Calculated properties

CuScS2 (I-42d), on the lattice of CuInS2 / HSE12s / calculated band gap: 2.5 eV; vs observed: unstrained CuScS2 (P3m1): band gap 1.8 eV (optical absorption)